Simulation summary

1. LiDyS₂ (space group P3̄m1): HSE (remark: 4f levels left out) calculated band gap 2.72 eV
2. beta-BaCu₄S₃: r²SCAN average volume per atom 18.2 Å3/atom [experimental value: volume = 18.24 Å³/atom (diffraction)]
3. ordered LiI₀.₂₅Cl₀.₇₅ (space group Pm3̄m): GGA-PBEsol VRH shear modulus G 19.19 GPa, Young's modulus (Voigt–Reuss–Hill average) 47.38 GPa, highest Γ-point phonon frequency of the simulation cell 392.2 cm⁻¹, VRH Poisson's ratio 0.235, polycrystalline longitudinal sound velocity 4.411 km/s, polycrystalline shear wave velocity 2.597 km/s
4. CaFe2O4-type strontium yttrate: HSE average volume per atom 14.6 Å3/atom [experimental value: volume = 14.58 Å³/atom (diffraction)]
5. AlI3 (space group P21/c): r²SCAN+D4 net spin moment 0.00 Bohr magnetons per atom
6. antifluorite diberyllium carbide: r²SCAN, at 300 K with vibrations equilibrium volume at 300 K (r2SCAN + phonons) 6.86 Å3/atom [experimental value: volume = 6.77 Å³/atom (diffraction)]
7. TaLuS2 (space group P-6m2): r²SCAN density ρ 8.342 g/cm3, mean NN distance 2.534 Å, length of lattice vector a 3.387 Å, length of lattice vector c 8.418 Å, ⟨d⟩ from the Lu site to its 2 NNs 2.668 Å
8. TiAgCuAl (space group P4mm): GGA-PBEsol enthalpy of formation -0.17 eV atom⁻¹
9. Al₃As₂Bi (space group I4̄m2): GGA-PBEsol length of lattice vector a 4.164 Å, length of lattice vector c 17.70 Å, density ρ 4.758 g/cm3, mean NN distance 2.523 Å, average nearest-neighbor distance around Bi (CN = 4) 2.680 Å
10. CaZn₂Sb₂ (space group P3̄m1), -1% biaxial strain parallel to (0001): r²SCAN E(ε) − E(0) 1.939 meV/atom, avg. in-plane stress (+ = tension) -1.249 GPa
11. ZnCo4O5 (space group I-4m2): r²SCAN+U average volume per atom 11.9 Å3/atom
12. wurtzite aluminium nitride, at a pressure of 10 GPa: GGA-PBEsol average volume per atom 10.0 Å3/atom [experimental value: AlN (P63mc) at ambient pressure: volume = 10.43 Å³/atom (diffraction)]
13. inverse spinel magnesium orthostannate (space group Imma): r²SCAN average volume per atom 11.5 Å3/atom
14. hexagonal zinc telluride (space group P6₃mc), (101̄0) slab: HSE06, with the vacuum from r²SCAN+rVV10 surface HSE06 ionization potential 5.62 eV, surface electron affinity (EA) from the HSE06 hybrid functional 3.29 eV [experimental value: ZnTe (F-43m): surface electron affinity = 3.53 eV; ZnTe (phase not stated): surface ionisation energy = 5.76 eV (photothreshold)]
15. MgGeN2 (space group R-3m), +1.6% uniaxial strain along [0001]: GGA-PBEsol polycrystalline shear wave velocity 5.201 km/s, elastic Debye temperature θD 803.6 K
16. Ba₂CrOsO₆ (space group P6₃mc): r²SCAN+U average volume per atom 13.5 Å3/atom
17. ScCuS2 (space group P3m1), -0.8% uniaxial strain along [0001]: rev-vdW-DF2 effective mass of electrons 0.75 m0
18. sodium yttrium sulfide (NaYS₂) (space group Fd3̄m): r²SCAN average volume per atom 22.5 Å3/atom [experimental value: NaYS2 (R-3m): volume = 22.49 Å³/atom (302 K, diffraction)]
19. ordered Ge₀.₅Sn₀.₅S₀.₅Se₀.₅ (space group R3m): PET-OMAD-S (machine-learned potential) single-crystal elastic constant C44 38.46 GPa, VRH Poisson's ratio 0.262, polycrystalline longitudinal sound velocity 3.813 km/s, polycrystalline shear wave velocity 2.167 km/s, elastic Debye temperature θD 253.0 K
20. α′-gallium sesquisulfide (space group Cc): GGA-PBE average volume per atom 22.9 Å3/atom [experimental value: volume = 21.34 Å³/atom (294 K, diffraction)]
21. ordered NaCd₀.₅Zn₀.₅F₃ (space group R3): an optimally tuned hybrid (PBE-based, with a spin-orbit correction) calculated difference between the minimum direct gap and the fundamental gap with the optimally tuned hybrid functional 0.00 eV
22. zinc-blende cadmium(II) telluride, +1% biaxial strain parallel to (001): GGA-PBEsol lowest ω_opt(Γ) (< 0 if imaginary) 139.0 cm⁻¹, direction-averaged lattice contribution to the thermal conductivity at 300 K 6.433 W/(m K), 300 K lattice thermal conductivity (LTC) transverse to the c axis 6.451 W/(m K), c-axis component of the lattice thermal conductivity tensor at 300 K 6.396 W/(m K), mean phonon thermal conductivity κph at 300 K, excluding phonon-isotope scattering 6.582 W/(m K) [experimental value: unstrained CdTe (F-43m): thermal conductivity = 7.5 W/(m K) (300 K); unstrained CdTe (sphalerite, F-43m): thermal conductivity = 5.85 W/(m K) (300 K)]
23. lithium hydride (LiH) (space group Fm3̄m): r²SCAN net spin moment 0.00 Bohr magnetons per atom
24. Mg₈H₁₅F (space group Cm): HSE average volume per atom 15.6 Å3/atom